tetragonal Ni-Pt-Cu compound Ni$_4$Pt$_4$Cu in I4/mmm, ε$_{biax}$ = +3% in the (110) plane, all other strains zero / PBEsol+DMFT / electronic heat capacity coefficient 90.99 mJ/(mol K²)
tetragonal Ba$_4$Sn$_2$F (barium tin fluoride) in I4/mmm / r²SCAN / hull distance 83 meV/atom / cohesive energy (E$_{coh}$) 3.65 eV atom⁻¹ / DOS at the Fermi level 0.56 per eV per atom / γ$_{bare}$ 9.24 mJ/(mol K²) / density 4.95 g/cm3 / E$_{form}$ (SOC) -1.433 eV atom⁻¹
cubic BeAlB (beryllium aluminum boride) in F$\bar{4}$3m / r²SCAN / hull distance 0.0 meV/atom / cohesive energy (E$_{coh}$) 4.61 eV atom⁻¹ / DOS at the Fermi level 0.013 per eV per atom / γ$_{bare}$ 0.09 mJ/(mol K²) / density 2.56 g/cm3
Ni$_3$Sn$_2$ co-doped with Au (3 of 12 Ni sites) and Zn (4 of 8 Sn sites) / r²SCAN (remark: it fails the test of stability) / volume change relative to the constituent elements -5.49 % / heat of formation -0.174 eV/atom / energy above the convex hull of competing phases 0.065 eV/atom
tetragonal Ba-La-Y-Ru compound BaLa$_2$YRu in P4/mmm / r²SCAN / hull distance 96 meV/atom / cohesive energy (E$_{coh}$) 4.19 eV atom⁻¹ / DOS at the Fermi level 0.97 per eV per atom / γ$_{bare}$ 11.40 mJ/(mol K²) / density 5.52 g/cm3
tetragonal Sc-Ni-Ir-Sn compound Sc$_2$Ni$_3$IrSn$_4$ in P$\bar{4}$m2 / r²SCAN / hull distance 221 meV/atom / cohesive energy (E$_{coh}$) 4.55 eV atom⁻¹ / DOS at the Fermi level 0.50 per eV per atom / γ$_{bare}$ 11.8 mJ/(mol K²) / density 8.29 g/cm3 / E$_{form}$ (SOC) -0.331 eV atom⁻¹
orthorhombic IrGe (iridium germanide) in Pnma / r²SCAN with the coupling to phonons / electronic heat capacity coefficient γ$_{el}$ (r2SCAN functional) 4.44 mJ/(mol K²); vs experiment: Sommerfeld coefficient 3.52 mJ/(mol K²) (below 6 K, from the heat capacity, on a polycrystal)
orthorhombic Sr$_3$YbMn$_2$O$_8$ (strontium ytterbium manganese oxide) in Amm2 / r²SCAN+U / hull distance 33 meV/atom / DOS at the Fermi level 0.36 per eV per atom / γ$_{bare}$ 11.9 mJ/(mol K²) / density 6.30 g/cm3 / E$_{form}$ (SOC) -2.817 eV atom⁻¹
monoclinic Al(OH)$_2$Br·2H$_2$O in C2/c / r²SCAN+rVV10 / C$_v$(50 K) 31 J/(mol K) / C$_v$(100 K) 65 J/(mol K) / C$_v$(200 K) 124 J/(mol K) / C$_v$(298 K) 162 J/(mol K) / C$_v$(600 K) 215 J/(mol K) / C$_v$(1000 K) 242 J/(mol K)
Mg3Ca in Fm-3m / PET-OMAD-S (machine-learned potential) / lowest ω$_{opt}$(Γ) (< 0 if imaginary) 168.7 1/cm / linear CTE α$_{avg}$ (300 K) 26.71 10⁻⁶/K / Grüneisen constant γ at room temperature 1.556 / isobaric heat capacity C$_p$ at room temperature 98.16 J/(mol K) / entropy at 298.15 K 137.16 J/(mol K)
BaZnIn2Al in I-4m2 / r²SCAN / hull distance 44 meV/atom / cohesive energy (E$_{coh}$) 2.76 eV atom⁻¹ / DOS at the Fermi level 0.36 per eV per atom / γ$_{bare}$ 4.25 mJ/(mol K²) / density 5.82 g/cm3
Ag$_5$Zn$_8$ with 3 of 16 Zn atoms replaced by Ga / r²SCAN / volume change relative to the constituent elements -2.32 % / heat of formation 0.00360 eV/atom / energy above the convex hull of competing phases 0.033 eV/atom
cubic NiAlP (nickel aluminum phosphide) in F$\bar{4}$3m / PBEsol+DMFT / electronic heat capacity coefficient 1.314 mJ/(mol K²)
cubic Na-Ca-Tl-Pb compound NaCaTlPb in F$\bar{4}$3m / r²SCAN / hull distance 0.0 meV/atom / cohesive energy (E$_{coh}$) 2.44 eV atom⁻¹ / DOS at the Fermi level 0.016 per eV per atom / γ$_{bare}$ 0.16 mJ/(mol K²) / density 6.95 g/cm3 / E$_{form}$ (SOC) -0.454 eV atom⁻¹
hexagonal calcia (CaO) in P6$_3$/mmc / PBEsol / entropy at 298.15 K 41.00 J/(mol K); vs experiment: CaO (Fm-3m): standard entropy 9.5 cal/(mol K) (298 K, heat capacity measurements)
Ni$_3$Sn$_4$ with 1 of 9 Ni atoms replaced by Au / r²SCAN / volume change relative to the constituent elements -11.1 % / heat of formation -0.232 eV/atom / energy above the convex hull of competing phases 0.0080 eV/atom
tetragonal Co-In-Sn compound Co$_3$InSn$_2$ in P4mm / PBEsol+DMFT / electronic heat capacity coefficient 115.62 mJ/(mol K²)
Hf5Se4 in I4/m / r²SCAN / hull distance 138 meV/atom / cohesive energy (E$_{coh}$) 5.72 eV atom⁻¹ / DOS at the Fermi level 0.37 per eV per atom / γ$_{bare}$ 7.92 mJ/(mol K²) / density 10.52 g/cm3 / E$_{form}$ (SOC) -1.059 eV atom⁻¹
NiSi2 in Fm-3m, +1.2% biaxial strain in the (111) plane / PBEsol+DMFT / electronic heat capacity coefficient 2.163 mJ/(mol K²)
Ba3Sr2Ca4 in C2/m / r²SCAN / hull distance 16 meV/atom / cohesive energy (E$_{coh}$) 2.00 eV atom⁻¹ / DOS at the Fermi level 0.84 per eV per atom / γ$_{bare}$ 17.91 mJ/(mol K²) / density 2.57 g/cm3
monoclinic Gd$_3$ONSe$_2$ in C2/m / r²SCAN / phonon entropy S$_{ph}$(50 K) 25.2 J/(mol K) / phonon entropy S$_{ph}$(100 K) 77.0 J/(mol K) / phonon entropy S$_{ph}$(200 K) 161.0 J/(mol K) / phonon entropy S$_{ph}$(298 K) 219.8 J/(mol K) / phonon entropy S$_{ph}$(600 K) 334.6 J/(mol K) / phonon entropy S$_{ph}$(1000 K) 422.1 J/(mol K)
NbSe in P-6m2 / PBEsol+DMFT / electronic heat capacity coefficient 4.352 mJ/(mol K²)
tetragonal PdO in P42/mmc / r²SCAN / linear CTE α$_{avg}$ (300 K) 5.100 10⁻⁶/K / Grüneisen constant γ at room temperature 1.045 / isobaric heat capacity C$_p$ at room temperature 38.48 J/(mol K) / entropy at 298.15 K 40.60 J/(mol K); vs experiment: linear thermal expansion coefficient 6.7 10⁻⁶/K (tetragonal, along a, 293 to 1023 K), heat capacity 7.53 cal/(mol K) (298 K), standard entropy 9.4 cal/(mol K) (298 K)
orthorhombic Ca-Pt-Zn compound Ca$_3$Pt$_2$Zn$_9$ in Immm / r²SCAN / hull distance 39 meV/atom / cohesive energy (E$_{coh}$) 2.67 eV atom⁻¹ / DOS at the Fermi level 0.39 per eV per atom / γ$_{bare}$ 12.9 mJ/(mol K²) / density 7.29 g/cm3 / E$_{form}$ (SOC) -0.456 eV atom⁻¹